tetragonal IrNi8 (I4/mmm); HSEsol; electronic density of states near the Fermi level (within about 0.2 eV) 0.268 states/eV per atom; near-E_F spin polarization -23.33 %; largest atomic spin magnetic moment 1.037 Bohr magnetons
CuAl2 (Immm); r2SCAN-L; electronic density of states near the Fermi level (within about 0.2 eV) 0.347 states/eV per atom; ⟨v_F⟩ 10.41 10⁵ m/s
KNaCuSi4O10 (P-1); DFT-r2SCAN; cell volume per atom 13.4 A^3/atom; vs observed: volume = 13.42 Å³/atom (diffraction)
Ca4N2S (Pnma); r2SCAN+rVV10; ΔE_f -1.47 eV per atom
monoclinic Ca2AlNbO6 (P2_1/c); DFT-HSE06; theoretical E_g^dir 5.17 eV; theoretical E_g (with SOC) 5.08 eV
trigonal SrMg2H6 (P-31m); DFT-HSE06; average electron effective mass 0.50 m₀
tetragonal LaIr2Zn9 (I4_1/amd); DFT-r2SCAN; plasma energy 3.34 eV; root mean square (RMS) electron velocity on the Fermi surface 4.08 ×10⁵ m/s; ρλ 19.3 ×10⁻¹⁶ Ω m²; smallest principal plasma frequency 3.25 eV; largest intraband plasma frequency 3.38 eV; ρλ product along the best axis 18.7 ×10⁻¹⁶ Ω m²
hexagonal ZrMoP (P-62m); DFT-r2SCAN; r.m.s. amplitude of thermal vibration of Zr along the c-axis at T = 298 K 0.054 Å; rms vibrational amplitude of zirconium in a direction perpendicular to c at 298 K 0.060 Å; r.m.s. amplitude of thermal vibration of Mo along the c-axis at T = 298 K 0.056 Å; rms vibrational amplitude of molybdenum in a direction perpendicular to c at 298 K 0.049 Å; r.m.s. amplitude of thermal vibration of P along the c-axis at T = 298 K 0.058 Å; rms vibrational amplitude of phosphorus in a direction perpendicular to c at 298 K 0.061 Å
triclinic La2CP (P1), (100) face, P-terminated, with La and La beneath; DFT-r2SCAN; WF 3.01 eV
hexagonal K3DySi2O7 (P6_3/mcm); DFT-r2SCAN; shear modulus 51.0 GPa; E-modulus 130 GPa; Poisson ratio (ν) 0.28; volumetric mass density 3.70 g/cm3; hydrostatic bulk modulus 97.1 GPa; Ranganathan–Ostoja-Starzewski anisotropy index 0.02
Ta2C (0001) with a Li (111) overlayer, lattice match 4; r2SCAN+rVV10; separation work 2.36 J m-2; shortest interfacial contact distance 2.93 Å; work function of the film minus that of the substrate -2.18 eV
rhombohedral SrLaPSe (R3m), +1.6% biaxial strain in the (0001) plane; vdW-DF2; cell volume per atom 32.1 A^3/atom